Computed values

crystal, space group, system, observed, method, remark, result
AlAs, -, +1.5% biaxial strain in the (001) plane, unstrained AlAs (F-43m): volume 22.67 Å³/atom (diffraction), SG4, -, average volume per atom 23.1 Å³ per atom
"film of InP(111)A on InSe(0001) [P-6m2], fit 2", -, -, -, r²SCAN+rVV10 with HSE06 band edges, -, barrier height for holes going from InP to InSe 0.838 eV; barrier height for electrons going from InSe to InP 1.12 eV
Ho2Al, Pnma, -, -, r²SCAN, -, density of states at the Fermi energy 0.73 per eV per atom
SrCaN, "C2/m, No. 12", -, -, r²SCAN+rVV10, -, mean Bader basin volume V_Bader of Sr 26.9 Å³; mean Bader basin volume V_Bader of Ca 30.2 Å³; mean Bader basin volume V_Bader of N 22.4 Å³
In3Al3N2As4, "P3m1, No. 156", -, -, HSEsol, -, D(E) averaged from about 0.4 eV below to about 0.4 eV above EF 0.043 states/eV per atom
RuOs2O6, "P4_2/mnm, No. 136", -, -, r²SCAN, -, formation energy -1.12 eV per atom
Sc17CO6N10, "C2/m, No. 12", -, -, r²SCAN, -, B0 202 GPa
CaNi2In, "Pmma, No. 51", -, -, r²SCAN, -, modulus of elasticity in shear 39.5 GPa; Young's modulus 101 GPa; Poisson's ratio 0.27; mass per unit volume 6.31 g/cc; B 73.3 GPa; AU 1.4
InTe, "R-3m, No. 166", -, -, r²SCAN+rVV10, -, elastic modulus c11 54.8 GPa; elastic modulus c12 18.1 GPa; elastic modulus c13 10.2 GPa; elastic modulus c33 30.7 GPa; elastic modulus c44 9.1 GPa; elastic modulus c14 0.5 GPa
Na4Cu3FeO8, "R-3m, No. 166", -, -, "r²SCAN+U, quasi-harmonic to first order", -, average linear thermal expansion coefficient at room temperature (r2SCAN+U) 14.1 10⁻⁶/K; r²SCAN+U average coefficient of linear thermal expansion between 300 and 1000 K 16.1 10⁻⁶/K; r2SCAN+U Grüneisen parameter γ at room temperature 1.55; thermal pressure coefficient (∂P/∂T)_V at room temperature (r2SCAN+U) 5.06 MPa/K
alpha-Tl2Te2O5, -, -, -, r²SCAN+rVV10, -, formation energy relative to the convex hull 0.0 meV/atom; cohesive energy 3.74 eV per atom; mass per unit volume 7.67 g/cc; DFT+SOC formation energy -1.027 eV per atom
Sb2GaP2As, "Immm, No. 71", at 10 GPa, -, LDA, -, D(E) averaged from about 0.2 eV below to about 0.2 eV above EF 0.373 states/eV per atom
KNbS2, "P6_3/mmc, No. 194", -, -, HSE06 with spin–orbit coupling, -, undoped a-axis Seebeck coefficient at 900 K -60 uV/K
Cu2VS2, "P-1, No. 2", -, -, r²SCAN+rVV10, the magnetic order is undecided, magnetic moment per atom 0.37 Bohr magnetons per atom
columbite CoNb2O6, -, -, -, revPBE+D3, D3 may have made this false, spin magnetic moment μS on the cobalt atom 2.46 μB
Rb4Np3PuSe8, "R-3m, No. 166", -, -, r²SCAN+rVV10, -, in-plane electron effective mass m*ab 5.0 m₀